Simulation summary

Compound & Space group & Case & Functional & est. Ce(III) 5d-to-4f transition energy in emission [eV] \\
\hline
SrMg2Al2N4 & P4/m & site: Sr2 & an estimate of Ce³⁺'s light (r²SCAN+U ΔSCF and a learned potential's force constants, scaled to measurement) & 2.06 \\